Calculated properties

LaWMoSi2C (space group Pmmm) by DFT (r2SCAN) -> calculated band gap with spin-orbit coupling 0.00 eV
C12H9NO3S2 (space group P-1) by r2SCAN+rVV10 -> electron density of states mass 4.8 m_e, effective density of conduction states at 300 K 2.6e+20 per cm³, distance to the next conduction band 0.33 eV, hole mass 24 m_e, hole density of states mass 13 m_e, effective density of valence states at 300 K 1.2e+21 per cm³
WMoS4 (space group P-6m2) by HISS+SOC -> calculated widest gap near the Fermi level 1.317 eV, calculated gap between filled and empty levels 1.317 eV [expt.: WMoS4 (alloy, P63/mmc): band gap 1.4 eV (photoluminescence at ambient conditions)]
NiIrO4 (space group Cmmm) by r2SCAN+U -> formation energy -1.00 eV per atom
W3TaSe8 (space group P-6m2) by rev-vdW-DF2 -> formation energy -0.61 eV per atom
C10H10Cl2N2Pd (space group C2/m) by HSE06+BSE -> energy of the lowest bright exciton 3.315 eV
CuAuSi2 (space group P2/m) by DFT (r2SCAN) -> elastic constant (C44) 66.3 GPa, elastic constant (C55) 55.9 GPa, elastic constant (C66) 26.7 GPa, elastic constant (C15) 20.2 GPa, elastic constant (C25) 21.8 GPa, elastic constant (C35) 60.9 GPa
Ag3Zn2Al (space group P4/mmm) by DFT (r2SCAN) -> wavelength (dip in reflectance) 710 nm, reflectance (dip in reflectance) 60 %
calcium manganate (space group Cmcm) by hybrid DFT (HSE06) -> calculated least direct gap 2.79 eV [expt.: CaMnO3 (Pnma): optical gap 1.55 eV (at room temperature, from the onset of optical conductivity)]
Ti8Ru (space group I4/mmm), at 12 GPa by DFT (r2SCAN) -> lattice constant a 9.565 Å, lattice constant c 2.993 Å, density 5.870 g/cm³, mean distance to the nearest neighbour 2.648 Å, mean distance from the Ru site to its 14 nearest neighbours 2.840 Å
TlAgHg2Cl6 (space group C2/c) by r2SCAN+rVV10 -> field gradient Vzz (Tl) 3.32 ×10²¹ V/m², field gradient's asymmetry (Tl) 0.42, field gradient Vzz (Ag) 8.13 ×10²¹ V/m², field gradient's asymmetry (Ag) 0.46
Ti3Co2Si3 (space group Cmcm) by DFT (r2SCAN) -> log moment slope with log volume 9.21, hydrostatic bulk modulus 171 GPa
wurtzite cadmium telluride (space group P63mc) by HSE06 + spin-orbit coupling -> undoped conductivity over relaxation time (a, 900 K) 0.0011 ×10¹⁸ per Ω m s, undoped conductivity over relaxation time (c, 900 K) 0.0012 ×10¹⁸ per Ω m s
Sr2Ir2InSi (space group P4mm) by DFT (r2SCAN) -> electrons per atom (filled shells, Ir 5d) 8.2, band centre from the Fermi level (filled shells, Ir 5d) -2.94 eV, electrons per atom (filled shells, In 5s) 1.4, band centre from the Fermi level (filled shells, In 5s) -6.05 eV, electrons per atom (filled shells, In 5p) 2.7, band centre from the Fermi level (filled shells, In 5p) -2.49 eV
Sr2Bi2S5 (space group P-3m1) by r2SCAN+rVV10 -> lattice thermal conductivity along a at 300 K by the Boltzmann equation in r2SCAN 3.25 W/(m K), lattice thermal conductivity along b at 300 K by the Boltzmann equation in r2SCAN 3.25 W/(m K), lattice thermal conductivity along c at 300 K by the Boltzmann equation in r2SCAN 0.94 W/(m K), free path beyond which half of the heat is carried at 300 K by the Boltzmann equation in r2SCAN 15.9 nm, mean lattice thermal conductivity with one isotope of each element at 300 K by the Boltzmann equation in r2SCAN 2.48 W/(m K), share of the heat-carrying phonons' scattering that is by four-phonon collisions at 300 K by the Boltzmann equation in r2SCAN 9.2 %
Ba5Ru2O9Br2 (space group P63/mmc) by DFT (r2SCAN) -> energy above hull 0.0 meV/atom, cohesive energy 5.19 eV/atom, density 5.19 g/cm³
Na3Tl2I5 (space group R-3m) by r2SCAN+rVV10 -> energy above hull 15 meV/atom, cohesive energy 2.69 eV/atom, density 5.08 g/cm³, formation energy with spin-orbit coupling -1.115 eV/atom
Sc3InN4 (space group C2/c) by rev-vdW-DF2 -> calculated band gap 1.05 eV
K3Cd4F12 (space group Im-3) by DFT (r2SCAN) -> formation energy -2.52 eV per atom
MnTiN2 (space group I41/amd) by DFT (r2SCAN) -> resistivity times mean free path along worst axis 28.2 ×10⁻¹⁶ Ω m², spin polarisation of current -36 %
amorphous Si35Al26Mg23B16 oxynitride with 47% N by r2SCAN+rVV10 (remark: a learned potential made the glass) -> electronic dielectric constant 3.17, static dielectric constant 8.07
Hf3Zn11 (space group Immm) by DFT (r2SCAN) -> mean Bader charge (Hf) 1.51 e, mean Bader charge (Zn) -0.41 e
HgZn3Se4 (space group Pmn21), hole carriers by HSE06 + spin-orbit coupling -> highest power factor over relaxation time (300 K) 5.2 ×10¹⁰ W/(m K² s), highest power factor over relaxation time (600 K) 16 ×10¹⁰ W/(m K² s), highest power factor over relaxation time (900 K) 30 ×10¹⁰ W/(m K² s)
La2InSn8 (space group P4/mmm) by DFT (r2SCAN) -> formation energy -0.34 eV per atom